HSE06 gives WTe3 in Cmcm (in the NbTe3 lattice) a density of states within about 0.2 eV of the Fermi energy of 0.373 states/eV per atom. r2SCAN+rVV10 predicts that Sr2VS4 in P21/m (remark: without LO-TO splitting) has a highest optical phonon frequency at Γ of 468 cm-1. rev-vdW-DF2 gives Ru4MoV5 in P4/mmm an atomic volume of 14 A^3/atom. r2SCAN predicts that Be2PN3 in Cmc21 has an optical dielectric constant of 4.34, a lowest optical phonon frequency at Γ of 332 cm-1, a highest Γ-point phonon frequency including LO–TO splitting of 1200 cm-1, an average polar-mode frequency ⟨ω⟩ of 729 cm-1 and an ε_ionic of 4.33. PBEsol+DMFT gives a substitutional cobalt atom (Co_Cr) in Cr in Im-3m (with 6.25% cobalt) a largest long-lived d-shell local moment in the paramagnetic state of 0.672 μ_B and a highest instantaneous on-site magnetic moment of the d electrons of 1.961 μ_B. r2SCAN+rVV10 gives Ni2GeS4 in Pnma a calculated lowest direct bandgap of 0.86 eV. r2SCAN predicts that Cu2ZrGeO6 in C2/m has a largest site-resolved magnetic moment of 0.66 μ_B, a magnetization of 0.00 T and an energy of the lowest non-ferromagnetic order relative to the ferromagnetic state of -22 meV per magnetic atom. PET-OMATPES (a learned potential that was trained on r2SCAN), at its own relaxed structure and not DFT's predicts that NbF5 in C2/m has an enthalpy of formation of -3.2 eV/atom. In the lab, NbF5 (C2/m) shows a formation enthalpy of -1813.8 kJ/mol (298 K). r2SCAN gives RhNi2Nb2 in P4/mbm a modulus of rigidity (G) of 103 GPa, a Young's modulus of 269 GPa, a ν of 0.31, a mass per unit volume of 9.56 g/cm³, a bulk modulus under hydrostatic loading of 233 GPa and a universal elastic anisotropy index of 0.09. r2SCAN+rVV10 gives In2Bi2Se5 in P-3m1 an enthalpy of formation of -0.5 eV/atom. r2SCAN predicts that RuMnNb2 in Fm-3m has a N_4d(E_F) of Nb in states/(eV·Nb atom) of 0.68, a N_3d(E_F) of Mn in states/(eV·Mn atom) of 1.10 and a N_4d(E_F) of Ru in states/(eV·Ru atom) of 0.49. r2SCAN predicts that the (001) facet of AlCuNi in Cmcm (9.5 Å thick layer) has a density of states within about 0.2 eV of the Fermi energy of 0.415 states/eV per atom. r2SCAN with HSE06 band edges predicts that a tin vacancy defect (Vac_Sn) in pyrite-type SnO2 (growth conditions most conducive to defect formation) (remark: further charges may be stable) has a formation energy E_f of the defect with charge -2 for a Fermi level at the top of the valence band of 12.61 eV, a formation energy E_f of the defect with charge -3 for a Fermi level at the top of the valence band of 14.74 eV and a formation energy E_f of the defect with charge -4 for a Fermi level at the top of the valence band of 16.84 eV. r2SCAN predicts that ZnRhSrGe2 in I-4m2 has an average Bader charge of Sr of 1.38 e, an average Bader charge of Rh of -0.70 e, an average Bader charge of Zn of 0.21 e and an average Bader charge of Ge of -0.44 e. PET-OMAD-S (machine-learned potential) gives HfZr3N4 in P4/mmm an atomic volume of 12 A^3/atom. r2SCAN+rVV10 predicts that a-Ge0.08Te0.27Se0.65 (remark: a learned potential made the glass; this method failed its lab check; its conductivities tend to be low) has a κ_AF at 300 K of 0.130 W/mK and a D_th at 300 K of 0.105 mm²/s. MACE-MPA-0 (machine-learned potential) gives AlNi2Mg in P4/mmm (+1.5% uniaxial deformation along [110]) a lowest q = 0 optical phonon frequency ν_opt (minus sign if imaginary) of 139.8 cm-1. HSE06 predicts that PtNi3Rh4Ge4 in P-43m (external pressure of 3 GPa) has a density of states within about 0.4 eV of the Fermi energy of 0.342 states/eV per atom. spin-polarised G₀W₀@HSE06 (with PBEsol+U's spin-orbit coupling added) predicts that CuFeB2O6 in R-3 (start: HSE06) has an E_g (HSE06+G0W0+SOC) of 2.57 eV, a conduction band edge spin splitting (HSE06+G0W0 with SOC) of 1.72 eV and a separation between the CBM and the lowest empty d state in spin-orbit-corrected one-shot GW starting from HSE06 of 0.00 eV. r2SCAN+rVV10 shifted to the HSE06 gap gives C28H22N4O2 in P-1 a long-wavelength index of refraction of 1.87, an optical dielectric constant of 3.51, a refractive index n (λ = 589 nm) of 1.97, a Δn(λ → ∞) of 0.374, a double refraction for 589 nm light of 0.499 and an Abbe number (ν_d) of 11. r2SCAN+rVV10 gives Ir(001) on KBr(110) (rock salt structure) (remark: this method failed a lab check: a work of adhesion's change between two substrates) a work of interfacial separation per unit area of 0.740 J m⁻², an effective work of adhesion min(W_sep, 2γ_metal) of 0.739 J m⁻² and a wetting angle of 142 degrees. r2SCAN predicts that HfBaN2 in P4/nmm has an average self-force constant of Ba of 78 N/m, an average self-force constant of Hf of 407 N/m and an average self-force constant of N of 187 N/m. r2SCAN+rVV10 gives C3H3CsN2O3S in P21/c an atomic volume of 13 A^3/atom. Experimentally, it has a volume of 13.60 Å³/atom (298 K, diffraction). PBEsol gives AlAgZr in P-6m2 (-0.75% uniaxial deformation along [0001]) (remark: without LO-TO splitting) a highest optical phonon frequency at Γ of 311 cm-1.